With DFT (r2SCAN), we obtain for intermetallic FePd4Ag in Pmmm a saturation magnetisation μ_0M_s of 0.55 T and a P(EF) of -48 %.

Calculations on intermetallic Zr6FeCo5 in Cmmm with DFT (r2SCAN) yield a saturation magnetisation μ_0M_s of 0.31 T and a P(EF) of 56 %.

Calculations on intermetallic Ni4Pd5Ag in P4/mmm with DFT (r2SCAN) yield a saturation magnetisation μ_0M_s of 0.43 T and a P(EF) of -73 %.

Calculations on C4H6CuN8 in P2_1/c with r2SCAN+rVV10 yield a saturation magnetisation μ_0M_s of 0.057 T.

With DFT (r2SCAN), we obtain for intermetallic Fe7Pt6 in R-3m a saturation magnetisation μ_0M_s of 1.47 T and a P(EF) of -53 %.

With DFT (r2SCAN), we obtain for radium iridium fluoride (RaIrF6) in R-3m a saturation magnetisation μ_0M_s of 0.094 T.

Calculations on Ba3YbNb2O9 in P-3m1 with DFT (r2SCAN) yield a saturation magnetisation μ_0M_s of 0.004 T and a P(EF) of -73 %.

With DFT (r2SCAN), we obtain for MnFe4B2P in I4/mcm a saturation magnetisation μ_0M_s of 1.67 T and a P(EF) of -23 %. Experimentally, MnFe4B2P (alloy, tetragonal Cr5B3 type, I4/mcm) has a saturation moment per atom of 0.9387 μB (5 K, SQUID magnetometry).

With r2SCAN+rVV10, we obtain for cesium cerium bismuth selenide (Cs3Ce2BiSe6) in C2/m a saturation magnetisation μ_0M_s of 0.056 T.

With r2SCAN+U, we obtain for potassium scandium neptunium chloride (KScNpCl6) in C2/c a saturation magnetisation μ_0M_s of 0.21 T.

Calculations on calcium nickel protactinium oxide (CaNi2PaO6) in P2_1 with r2SCAN+U yield a saturation magnetisation μ_0M_s of 0.092 T.

Calculations on nickel titanium vanadium sulfide (NiTiVS4) in Imma with DFT (r2SCAN) yield a saturation magnetisation μ_0M_s of 0.098 T and a P(EF) of 96 %.